DFT results

crystal & symmetry & system & measured & functional & volume [Å³/atom] \\
\hline
AlAsO4 & Cmcm & - & AlAsO4 (P3121): volume 13.68 Å³/atom (diffraction) & hybrid DFT (HSE06) & 10.5 \\
La3Sb2Te4 & Pmmn & - & - & DFT (r2SCAN) & 31.9 \\
NaGeTaS5 & P-1 & - & - & r2SCAN+rVV10 & 23.1 \\
K2EuC2O6 & R-3m & - & - & DFT (r2SCAN) & 14.8 \\
MoFeZnO4 & Imma & - & - & r2SCAN+U & 11.3 \\
Zr3Mg2F15 & P2/m & - & - & DFT (r2SCAN) & 17.3 \\
BaZnCO3F2 & P6_3/m & - & volume 12.56 Å³/atom (diffraction) & r2SCAN+rVV10 & 12.2 \\
Mo3W & Cmmm & - & - & DFT (r2SCAN) & 15.8 \\
NbSbO4 & C2/c & - & NbSbO4 (Pna21): volume 13.47 Å³/atom (diffraction) & DFT (r2SCAN) & 13.8 \\
Ga3Zr5 & P6_3/mcm & - & - & DFT (r2SCAN) & 20.4 \\
CrHS2 & R3m & - & - & DFT-PBE & 16.3 \\
ScTaS2 & P-6m2 & - & - & DFT (r2SCAN) & 20.0 \\
ZrW2 & Fd-3m & -1% biaxial strain in the (110) plane & unstrained ZrW2 (Fd-3m): volume 18.36 Å³/atom (diffraction) & MACE-MPA-0 (machine-learned potential) & 18.6 \\
Hf2SrBaO6 & I-42m & - & - & hybrid DFT (HSE06) & 14.1 \\
LiFeSi & P21/m & - & - & DFT (r2SCAN) & 13.6 \\
w-AlN & - & - & volume 10.43 Å³/atom (diffraction) & PET-MAD-S 1.6 (machine-learned potential) & 10.4 \\
WTa7 & Im-3m & - & - & PET-OMAD-S (machine-learned potential) & 17.3 \\
hexagonal LiO & P63/mmc & at 4.5 GPa & LiO (P63/mmc) at ambient pressure: volume 8.47 Å³/atom (diffraction) & DFT-PBEsol & 7.6 \\
Ba2P2S6 & R-3m & - & Ba2P2S6 (P21/c): volume 25.44 Å³/atom (diffraction) & r2SCAN+rVV10 & 24.8 \\
Bi2PbO4 & R-3m & - & - & DFT-PBE & 20.6 \\
PdMo2Nb7 & R-3m & - & - & rev-vdW-DF2 & 17.0 \\
rock-salt CsH & Fm-3m & - & volume 32.40 Å³/atom (diffraction) & DFT-PBEsol & 30.7 \\
SbO2H2Br & Fmm2 & - & - & optB86b-vdW & 19.6 \\
Fe2BiTlO5 & P4/mmm & - & - & r2SCAN+rVV10 & 13.0 \\